DFT results

monoclinic HfVSi2O7 (No. 5)
functional: r2SCAN+U
constant-volume heat capacity at 50 K: 23 J/(mol K)
constant-volume heat capacity at 100 K: 69 J/(mol K)
constant-volume heat capacity at 200 K: 141 J/(mol K)
constant-volume heat capacity at 298 K: 184 J/(mol K)
constant-volume heat capacity at 600 K: 241 J/(mol K)
constant-volume heat capacity at 1000 K: 261 J/(mol K)

rhombohedral rubidium lithium gallium fluoride (Rb2LiGaF6) (No. 166)
functional: DFT-r2SCAN
constant-volume heat capacity at 50 K: 56 J/(mol K)
constant-volume heat capacity at 100 K: 121 J/(mol K)
constant-volume heat capacity at 200 K: 190 J/(mol K)
constant-volume heat capacity at 298 K: 218 J/(mol K)
constant-volume heat capacity at 600 K: 241 J/(mol K)
constant-volume heat capacity at 1000 K: 246 J/(mol K)

CaAuZn2Ga (Imm2)
functional: DFT-r2SCAN
energy above the hull (EAH): 49 meV/atom
cohesion energy: 2.71 eV per atom
electronic DOS g(EF): 0.43 per eV per atom
bare electronic specific heat coefficient γ: 5.10 mJ/(mol K²)
crystal density: 7.49 g/cm3
formation energy E_f calculated with spin–orbit coupling (SOC): -0.464 eV per atom

tetragonal Sc3Ir2Zn intermetallic (No. 123)
functional: DFT-r2SCAN
energy above the hull (EAH): 3 meV/atom
cohesion energy: 5.54 eV per atom
electronic DOS g(EF): 0.28 per eV per atom
bare electronic specific heat coefficient γ: 4.02 mJ/(mol K²)
crystal density: 9.42 g/cm3
formation energy E_f calculated with spin–orbit coupling (SOC): -0.892 eV per atom

trigonal Ti2Te3Se (No. 164)
functional: r2SCAN+rVV10
energy above the hull (EAH): 12 meV/atom
cohesion energy: 4.28 eV per atom
electronic DOS g(EF): 0.37 per eV per atom
bare electronic specific heat coefficient γ: 5.28 mJ/(mol K²)
crystal density: 5.89 g/cm3
formation energy E_f calculated with spin–orbit coupling (SOC): -0.939 eV per atom

YZrAu4Zn2 (P4/mmm)
functional: DFT-r2SCAN
energy above the hull (EAH): 40 meV/atom
cohesion energy: 3.89 eV per atom
electronic DOS g(EF): 0.48 per eV per atom
bare electronic specific heat coefficient γ: 9.12 mJ/(mol K²)
crystal density: 12.26 g/cm3
formation energy E_f calculated with spin–orbit coupling (SOC): -0.600 eV per atom

ScHf3Ni12 (P4/mmm)
functional: DFT-r2SCAN
energy above the hull (EAH): 16 meV/atom
cohesion energy: 5.39 eV per atom
electronic DOS g(EF): 0.23 per eV per atom
bare electronic specific heat coefficient γ: 8.5 mJ/(mol K²)
crystal density: 10.65 g/cm3
formation energy E_f calculated with spin–orbit coupling (SOC): -0.465 eV per atom

tetragonal cadmium diphosphide (CdP2) (No. 98)
functional: DFT-r2SCAN
min. optical phonon freq. at Γ (imag. as negative): 65.79 cm^-1
average linear thermal expansion coefficient at 300 K: 7.927 ppm/°C
Grüneisen γ(300 K): 0.765
heat capacity at 300 K under constant pressure: 66.27 J/(mol K)
298.15 K entropy: 90.12 J/(mol K)
expt.: CdP2 (P43212): heat capacity = 68.19 J/(mol K) (300 K)

cubic MoCo2Al intermetallic (No. 225), (110) surface, 6.2-Å-thick slab
functional: PBEsol+DMFT
Sommerfeld coefficient: 12.392 mJ/(mol K²)

amorphous Si62B31Al7 oxynitride with 62% N
functional: r2SCAN+rVV10
remark: a learned potential made the glass
vibrational entropy at 300 K: 1.29 k_B per atom
ZPVE: 117 meV/atom

tetragonal strontium iridium nickel antimonide (SrIrNiSb2) (No. 129)
functional: PBEsol+DMFT
Sommerfeld coefficient: 7.250 mJ/(mol K²)

orthorhombic La2Cu3Ga intermetallic (No. 44)
functional: DFT-r2SCAN
energy above the hull (EAH): 40 meV/atom
cohesion energy: 4.04 eV per atom
electronic DOS g(EF): 0.76 per eV per atom
bare electronic specific heat coefficient γ: 10.74 mJ/(mol K²)
crystal density: 6.87 g/cm3